First-principles data

* SnGe9Si2 (space group P-4m2): EV93 hole mass (harmonic mean over directions) 0.089 m_e
* Ca1 Ge1 O1 Sr2 (space group P4/mmm, #123): r2SCAN electrons per atom (filled shells, Ge 4s) 1.7, band centre from the Fermi level (filled shells, Ge 4s) -7.77 eV, electrons per atom (filled shells, Ge 4p) 4.4, band centre from the Fermi level (filled shells, Ge 4p) -1.59 eV, electrons per atom (filled shells, O 2p) 5.4, band centre from the Fermi level (filled shells, O 2p) -5.00 eV
* Mn1 Pd1 S2 (space group R3̄m, #166): r2SCAN formation energy -0.58 eV/atom
* gamma-FeSi₂: HSE06 density of states within about 0.2 eV of the Fermi level 0.605 states/eV per atom, mean Fermi velocity 6.772 10⁵ m/s
* AcPuN2Br (space group P21/m): r2SCAN hole mass (along b) 2.6 m_e, hole mass (along c) 6.2 m_e
* Na5 Sn2 (space group R3̄m, #166): LDA volume 25.5 Å³/atom
* Se2 Te1 (space group C2/m, #12), two-dimensional structure, 1-layer: MVS calculated band gap 2.10 eV
* Ba2 La2 Ni1 O12 Te2 (space group R3̄, #148), T/K = 300: r²SCAN+U lattice thermal conductivity 2.9 W/(m K), isotopically pure lattice thermal conductivity 2.9 W/(m K), lattice thermal conductivity in 100 nm grains 2.0 W/(m K), lattice thermal diffusivity 1.2 mm²/s, isochoric heat capacity 2.41 MJ/(m³ K), heat capacity weighted anharmonic linewidth percent of frequency 2.7
* BiCu3Se4 (space group Pmn21), at 300 K: r2SCAN median free path (heat carriers) 12 nm, median speed (heat carriers) 1.4 km/s, median lifetime (heat carriers) 12 ps
* Fe6 Ge1 K1 Se6 Te2 (space group Imm2, #44): r2SCAN largest atomic moment 3.09 μB, magnetisation 0.00 T, size of the spin polarisation at Fermi level 0.00 %, lead of parallel spins over the best other order -238 meV per magnetic atom
* Ga1 S1 (space group R3̄m, #166), P = 1 GPa: r²SCANh calculated smallest direct gap 2.707 eV [lab value: Ga1 S1 (3-layer polytype, R-3m): band gap = 2.55 eV (film, room-temperature photoluminescence)]
* K₂Cm₂Ti₃O₁₀ (space group I4/mmm, #139): r2SCAN field gradient Vzz (K) 1.38 ×10²¹ V/m², field gradient's asymmetry (K) 0.00, quadrupole coupling size (K) 2.01 MHz, highest NQR line (K) 1.00 MHz
* Br1 K2 Na1 O1 (space group P4/mmm, #123): PBEsol (remark: doubtful) hole mass (harmonic mean over directions) 1.256 m_e
* Cl6 Hg3 S2 Zr1 (space group P2₁/c, #14), neutral Zr vacancy defect (Vac_Zr), 48-atom simulation cell: CAM-B3LYP (remark: doubtful: the cell, or its vacuum, may be too small for this result) calculated widest gap near the Fermi level 3.247 eV, calculated gap between filled and empty levels 3.247 eV
* interface of Ga₀.₃₇₅Al₀.₆₂₅N with gallium nitride (substrate: AlN(0001)): HSE06 with spin–orbit coupling (remark: this method failed a lab check: barrier for holes) hole barrier from the first layer into the second -0.599 eV
* cubic perovskite CsYbF3 (space group Pm-3m), electrons: HSE06 with spin–orbit coupling Seebeck coefficient at 600 K (doping 1e+18 per cm³) -476 μV/K, Seebeck coefficient at 600 K (doping 1e+19 per cm³) -281 μV/K, Seebeck coefficient at 600 K (doping 1e+20 per cm³) -111 μV/K